Simulation summary

r2SCAN gives Heusler Co2FeIn (space group Fm-3m) (remark: doubtful) a D(E) averaged from about 0.2 eV below to about 0.2 eV above E_F of 0.634 states/eV per atom and a degree of spin polarisation around E_F of -47.01 %.
PBEsol gives zirconium dialuminide (ZrAl2) (space group P6/mmm) a lowest zone-centre optic mode frequency (negative when imaginary) of 141.8 cm^-1.
HSE06 predicts that NaNdO2 (space group I41/amd) (remark: 4f levels left out) has a calculated minimum direct energy gap of 4.96 eV.
PBE predicts that HfLa2O5 (space group P2_1/m) has a V/N of 17 Å³/atom.
r2SCAN+rVV10 predicts that K2Se4TiZn (space group P2_1) has a net magnetic moment μ of 0.0 Bohr magnetons per atom.
GLLB-SC predicts that a 2D sheet of zirconium(IV) selenide (ZrSe2) (uniaxial ε = -2.4% along the shortest lattice translation) has a calculated E_g^dir of 1.549 eV.
HSE06 gives a sheet of MoS2 (two layers, turned 180°, S over a hollow) a calculated E_g^dir of 2.262 eV.
SCAN predicts that a neutral V_Ge center (next to 4 Ge) in CGe2Si (space group Cm) (relative to the pure elements, supercell of 32 atoms) (remark: doubtful: it includes the strain energy of another functional's geometry) has a formation energy E_f of 0.7 eV.
In the lab, LuTaO4 (P2/c) shows a volume of 11.92 Å³/atom (diffraction). r2SCAN predicts that M'-LuTaO4 (space group P2/c) has a V/N of 12 Å³/atom.
r2SCAN+D3(BJ) gives a 2D sheet of aluminium monoselenide (AlSe) (space group C2/m) (thickness of 4 layers) an energy of cleavage of 0.2 J m-2.
r2SCAN predicts that Bi2CuFeO6 (space group R3) has a ρ of 8.76 g/cc, an energy relative to the most stable decomposition products of 26 meV per atom and a cohesive energy per atom of 4.23 eV atom⁻¹.
r2SCAN+rVV10 predicts that AuCs3I5Li (space group P1) has a ΔE_f of -1.3 eV atom⁻¹.
r2SCAN+U predicts that NbO6V3 (space group P2_1) has a ΔE_f of -2.6 eV atom⁻¹.
In the lab, CeTi2O6 (C2/m) shows a band gap of 2.7 eV. r2SCAN predicts that CeTi2O6 (space group C2/c) has a calculated energy band gap of 1.8 eV.
r2SCAN predicts that AlLi2Zn (space group F-43m) has a spectral width of the transparent region above the lowest plasmon frequency of 0.20 eV, a hyperbolic bandwidth of 0.00 eV, a C* (CIE L*C*h) of 42, a L* of 57, a colour coordinate a* of 31 and a yellowness (b*) of -29.
Experimentally, Mg0.5Zn0.5O (alloy, P63mc) has a band gap of 4.5 eV (film). AM05+U gives ordered Mg0.5Zn0.5O (space group P4/mmm) ([001], [100] shear strain component = +4.5%) a calculated E_g^dir of 3.080 eV.